Calculated properties

| compound | space group | system | functional | remark | result | experiment |
|---|---|---|---|---|---|---|
| scheelite-type potassium tetraoxotechnetate(VII) | - | (001) slab, 9.4 Å slab | hybrid DFT (HSE06) | - | E_vac − E_CBM 3.92 eV | - |
| hexagonal InGaO3 | P63/mmc | temperature: 300, bands: hse06, carriers: electrons, doping: 19 | AMSET (r2SCAN's bands fitted to HSE06's, with spin-orbit coupling) | - | n-type Seebeck coefficient S (10¹⁹ cm⁻³, 300 K, AMSET) -111 uV/K; maximum n-type power factor at 300 K (AMSET) 3.7 μW/(cm K²); maximum n-type power factor along the best axis at 300 K (AMSET) 3.7 μW/(cm K²); AMSET peak σS² along the most favourable axis divided by σS² along the least favourable axis at equal n-type doping and 300 K 1.0; maximum n-type thermoelectric figure of merit at 300 K for an assumed κL 0.10 | - |
| ScNbSi2O8 | I-4m2 | - | DFT (r2SCAN) | - | second-order elastic constant C11 419 GPa; second-order elastic constant C12 76.0 GPa; second-order elastic constant C13 155 GPa; second-order elastic constant C33 491 GPa; second-order elastic constant C44 111 GPa; second-order elastic constant C66 58.8 GPa | - |
| CaNiCrO(PO₄)₂ | Pnma, orthorhombic | - | r2SCAN+U | - | b-axis electron effective mass 7.3 m_e | - |
| Ta₄NbMo | C2/m, monoclinic | - | DFT (r2SCAN) | - | minimum Ta–Mo interatomic distance 2.77 Å; minimum Ta–Nb interatomic distance 2.82 Å | - |
| C3H9N3O3 | P-1 | - | r2SCAN+rVV10 | - | K/μ 3.33; speed of sound (longitudinal) 4.07 km s⁻¹; speed of sound (transverse waves) 1.88 km s⁻¹; average sound speed v_avg 2.12 km s⁻¹; θD 303 K; κ_min 1.0 W/m·K | - |
| RuRh₇ | Fm3̄m, cubic | - | DFT (r2SCAN) | - | second-order elastic constant C11 459 GPa; second-order elastic constant C12 205 GPa; second-order elastic constant C44 207 GPa | - |
| Ca₂MoO₅ | C2, monoclinic | under an applied pressure of 9 GPa | HSEsol | without LO-TO splitting | highest optical phonon frequency at Γ 875 cm^-1 | - |
| Ba₅Y₂Al₂ZrO₁₃ | P6₃/mmc, hexagonal | - | DFT (r2SCAN) | - | E_hull 15 meV per atom; cohesive energy per atom 6.36 eV atom⁻¹; theoretical density 5.22 g/cm³ | - |
| RbNb₃O₆(TeO₃)₂ | Pbcm, orthorhombic | - | r2SCAN+SOC | - | valence-band spin splitting Δv 0.00 meV; k-linear spin-splitting coefficient of the valence band 0.00 eV Å; energy separation of the spin-split conduction bands 0.00 meV; spin-splitting coefficient α for conduction electrons 0.00 eV Å | - |
| YCuSnS₃ | P2₁/m, monoclinic | electrons in the conduction band | r2SCAN+SOC | - | (PF/τ)_max (300 K) 10 ×10¹⁰ W/(m K² s); (PF/τ)_max (600 K) 27 ×10¹⁰ W/(m K² s); (PF/τ)_max (900 K) 43 ×10¹⁰ W/(m K² s) | - |
| CoSnSi | F4̄3m, cubic | - | DFT-LDA | without LO-TO splitting | highest optical phonon frequency at Γ 247 cm^-1 | - |
| Sr₂MgH₆ | P3̄m1, trigonal | - | hybrid DFT (HSE06) | - | formation energy from the elements -0.48 eV atom⁻¹ | - |
| HfO2 | P42/nmc | Sc on Hf's site | r2SCAN with HSE06 band edges | - | (+/−) transition level above the valence band 1.30 eV; (+/−) transition level below the conduction band 5.07 eV | - |
| olivine-type magnesium thioaluminate | - | electrons in the conduction band | r2SCAN+SOC | - | Seebeck coefficient at 300 K and a carrier concentration of 1e+18 cm⁻³ -516 uV/K; Seebeck coefficient at 300 K and a carrier concentration of 1e+19 cm⁻³ -319 uV/K; Seebeck coefficient at 300 K and a carrier concentration of 1e+20 cm⁻³ -137 uV/K | - |
| Ga3Se2S | P3m1 | -1.5% biaxial strain in the (0001) plane | HSE06+D3 | - | theoretical Eg^dir 2.377 eV; directionally averaged hole effective mass (harmonic mean) 0.444 m_e; elastic strain energy 4.635 meV per atom; mean in-plane stress (negative in compression) -2.012 GPa | - |
| Na₃Ag₂IrO₆ | C2/m, monoclinic | - | DFT (r2SCAN) | - | magnetization M 0.00 Bohr magnetons per atom | - |
| Ta2CuPdAl2 | C2/m | - | HISS | - | density of states within about 0.2 eV of the Fermi energy 0.417 states/eV per atom | - |
| AgZnGaS₃ | Cm, monoclinic | - | DFT (r2SCAN) | - | linear thermal expansion coefficient αa at 300 K 7.9 ppm/K; αb (300 K) 5.8 ppm/K; axial thermal expansivity αc at 300 K 10.1 ppm/K | - |
| CaZn4 | I4/mmm | - | DFT (r2SCAN) | - | g(EF) 0.29 per eV per atom | - |
| KCu₂H₃S₂O₁₀ | C2/m, monoclinic | - | DFT (r2SCAN) | - | magnetization M 0.00 Bohr magnetons per atom | - |
| Ni₃Ir₁₃ | Amm2, orthorhombic | (001) slab | DFT (r2SCAN) | - | E_ads(H) from r2SCAN -0.68 eV; E_ads(O) from r2SCAN 0.38 eV; r2SCAN adsorption energy of H relative to that of O -1.06 eV | - |
| ilmenite-type cobalt titanium trioxide | - | - | r2SCAN+U | without LO-TO splitting | highest optical phonon frequency at Γ 694 cm^-1 | highest zone-centre phonon = 693 cm⁻¹ (ilmenite, single crystal, 300 K, polarized Raman scattering) |
| LiMg₃Ga₃ | C2/m, monoclinic | - | DFT (r2SCAN) | - | elastic shear modulus 28 GPa; tensile modulus 71 GPa | - |
| elemental silicon (Si) | - | - | optB86b-vdW | - | second-order elastic constant C33 154 GPa; second-order elastic constant C44 75.3 GPa; second-order elastic constant C66 75.3 GPa | C33 = 165.7 GPa (single crystal, literature standard; sample axes, axes 1 and 2 not cube axes), C44 = 79.57 GPa (single crystal, 298 K) |
| Nb₄Fe₄BeAl₁₅ | P4̄m2, tetragonal | double counting: fixed, bands: pbesol, kelvin: 600 | PBEsol+DMFT at 600 K with a fixed double counting | - | magnetic-ion share of the DMFT DOS at the gap edge where that share is smaller (0 if gapless or if a wide band sets the gap) 0.00 % | - |
| Ag2ZnSiS2Te2 | Fmm2 | - | MACE-MPA-0 (machine-learned potential) | - | bulk modulus B0 45 GPa | - |
| rock-salt YSb | Fm-3m | neutral Sb vacancy, Sb-rich | r2SCAN+rVV10 | - | unrelaxed defect formation energy 3.60 eV | - |
| Cu₂CdGeTe₃S | Cm, monoclinic | - | HSE06+SOC | - | σ/τ in the direction of maximum conductivity at zero doping and T = 600 K 0.0060 ×10¹⁸ per Ω m s; σ/τ in the direction of maximum conductivity at zero doping and T = 900 K 0.098 ×10¹⁸ per Ω m s; intrinsic conductivity per relaxation time σ/τ at 600 K along the second most conductive axis 0.0040 ×10¹⁸ per Ω m s; intrinsic conductivity per relaxation time σ/τ at 900 K along the second most conductive axis 0.070 ×10¹⁸ per Ω m s; undoped conductivity-to-relaxation-time ratio in the third most conductive principal direction at 600 K 0.0035 ×10¹⁸ per Ω m s; undoped conductivity-to-relaxation-time ratio in the third most conductive principal direction at 900 K 0.062 ×10¹⁸ per Ω m s | - |
| ScCo₆Si₆ | P6/mmm, hexagonal | - | DFT (r2SCAN) | - | Co quadrupolar coupling constant CQ (absolute value) 31.0 MHz; Co NQR frequency ν_NQR (highest line) 6.58 MHz | - |
| GdSH | P4/nmm | - | DFT (PBEsol) | - | magnetization M 2.34 Bohr magnetons per atom | - |
| Pt₂IrO₆ | C2/m, monoclinic | - | r2SCAN+rVV10 shifted to the HSE06 gap | - | RI at 589 nm (42° from the c axis) 2.70; 589 nm refractive index along an indicatrix axis inclined at 9° to b 3.82; index of refraction at 43° to the a-axis for a wavelength of 589 nm 3.94 | - |